{"compound": "trigonal InBNP", "space_group": "P3m1", "method": "DFT-PBEsol", "softest optical mode frequency at q = 0 (negative if unstable) [cm-1]": 128.0, "average linear CTE at 300 K [10⁻⁶/K]": 4.355, "in-plane (⊥ c) coefficient of linear thermal expansion at 300 K [10⁻⁶/K]": 5.157, "linear thermal expansion coefficient parallel to the c axis at 300 K [10⁻⁶/K]": 2.752, "average Grüneisen parameter at 300 K": 0.822, "heat capacity at 300 K under constant pressure [J/(mol K)]": 70.84}
{"compound": "AlB2-type NbB2", "space_group": "P6/mmm", "observed": "standard entropy = 37.7 J/(mol K) (298 K)", "method": "PET-OMAD-S (machine-learned potential)", "entropy at 298.15 K [J/(mol K)]": 40.65}
{"compound": "tetragonal ordered Cd0.5Hg0.5Te", "space_group": "P-4m2", "method": "DFT-PBEsol", "average Grüneisen parameter at 300 K": 0.582, "heat capacity at 300 K under constant pressure [J/(mol K)]": 49.00, "entropy at 298.15 K [J/(mol K)]": 100.60}
{"compound": "hexagonal Lu3Pd3Bi2As", "space_group": "P-62m", "method": "PBEsol, quasi-harmonic to first order, at constant pressure, with the electrons' part, if any", "heat capacity at constant pressure at 300 K by PBEsol [J/(mol K)]": 230.4}
{"compound": "rock-salt TlCl", "space_group": "Fm-3m", "observed": "TlCl (Pm-3m): standard entropy = 108.4 J/(mol K) (298.15 K)", "method": "DFT-PBEsol", "entropy at 298.15 K [J/(mol K)]": 111.88}
{"compound": "tetragonal Na2HgO2", "space_group": "I4/mmm", "method": "DFT-PBEsol", "entropy at 298.15 K [J/(mol K)]": 146.60}
{"compound": "orthorhombic CsCaInTe3", "space_group": "Cmcm", "system": "element: Cs", "method": "a learned potential, harmonic, on a structure that the potential relaxed and DFT didn't", "upper-to-lower edge frequency ratio of the lowest phonon band gap (machine-learning potential, 1 if no gap)": 1.18, "ZPE (MLIP) [meV/atom]": 18.8, "vibrational entropy at 298 K from a machine-learning potential [J/(mol K)]": 286.2, "Cs phonon band center (MLIP) [cm-1]": 50}
{"compound": "hexagonal close-packed Lu", "observed": "standard entropy = 50.96 J/(mol K) (hcp, 298.15 K)", "method": "PET-OMAD-S (machine-learned potential)", "entropy at 298.15 K [J/(mol K)]": 49.26}
{"compound": "magnesite (MgCO3)", "space_group": "R-3c", "observed": "linear thermal expansion coefficient = 11 10⁻⁶/K (calcite type, mean, one-third of volume expansion), Grüneisen parameter = 1.4 (magnesite, macroscopic thermodynamic value), heat capacity = 75.5 J/(mol K) (298.15 K, evaluated table of thermochemical data), standard entropy = 65.7 J/(mol K) (magnesite, 298.15 K)", "method": "DFT-PBEsol", "softest optical mode frequency at q = 0 (negative if unstable) [cm-1]": 213.3, "average linear CTE at 300 K [10⁻⁶/K]": 10.90, "average Grüneisen parameter at 300 K": 1.322, "heat capacity at 300 K under constant pressure [J/(mol K)]": 76.50, "entropy at 298.15 K [J/(mol K)]": 65.45}
{"compound": "cubic NiO", "space_group": "Fm-3m", "observed": "heat capacity = 44.06 J/(mol K) (300 K, recommended average of published calorimetric measurements)", "method": "a learned potential, quasi-harmonic to first order, at constant pressure, on a structure that the potential relaxed and DFT didn't", "Cp at 300 K (MLIP) [J/(mol K)]": 41.0}
{"compound": "InSb", "observed": "linear thermal expansion coefficient = 5.04 10⁻⁶/K (I, single crystal, 300 K), Grüneisen parameter = 0.5 (298 K), heat capacity = 49.6 J/(mol K) (300 K, listed as cv), standard entropy = 86.2 J/(mol K) (298.15 K, evaluated compilation)", "method": "DFT-PBEsol", "average linear CTE at 300 K [10⁻⁶/K]": 5.376, "average Grüneisen parameter at 300 K": 0.593, "heat capacity at 300 K under constant pressure [J/(mol K)]": 48.50, "entropy at 298.15 K [J/(mol K)]": 88.84}
{"compound": "cubic PdAsS", "space_group": "P2_13", "method": "a learned potential, harmonic, at constant volume, on a structure that the potential relaxed and DFT didn't", "harmonic heat capacity at 298 K by a learned potential [J/(mol K)]": 68.7}
{"compound": "B2AlP2Sb", "space_group": "P3m1", "method": "DFT-PBEsol", "softest optical mode frequency at q = 0 (negative if unstable) [cm-1]": 91.45, "average linear CTE at 300 K [10⁻⁶/K]": 3.805, "in-plane (⊥ c) coefficient of linear thermal expansion at 300 K [10⁻⁶/K]": 4.561, "linear thermal expansion coefficient parallel to the c axis at 300 K [10⁻⁶/K]": 2.294, "average Grüneisen parameter at 300 K": 0.652, "heat capacity at 300 K under constant pressure [J/(mol K)]": 112.56}
{"compound": "cubic Li2AuSn", "space_group": "F-43m", "method": "PET-OMAD-S (machine-learned potential)", "softest optical mode frequency at q = 0 (negative if unstable) [cm-1]": 115.7, "average linear CTE at 300 K [10⁻⁶/K]": 21.07, "average Grüneisen parameter at 300 K": 1.759, "heat capacity at 300 K under constant pressure [J/(mol K)]": 93.88, "entropy at 298.15 K [J/(mol K)]": 135.88}
{"compound": "dolomite-type CdMgC2O6", "space_group": "R-3", "method": "PET-OMAD-S (machine-learned potential)", "softest optical mode frequency at q = 0 (negative if unstable) [cm-1]": 124.7, "average linear CTE at 300 K [10⁻⁶/K]": 9.703, "average Grüneisen parameter at 300 K": 1.150, "heat capacity at 300 K under constant pressure [J/(mol K)]": 159.1, "entropy at 298.15 K [J/(mol K)]": 164.6}
{"compound": "orthorhombic ScRe3OsSi2", "space_group": "Amm2", "method": "PBEsol, quasi-harmonic to first order, at constant pressure, with the electrons' part, if any", "heat capacity at constant pressure at 300 K by PBEsol [J/(mol K)]": 160.3}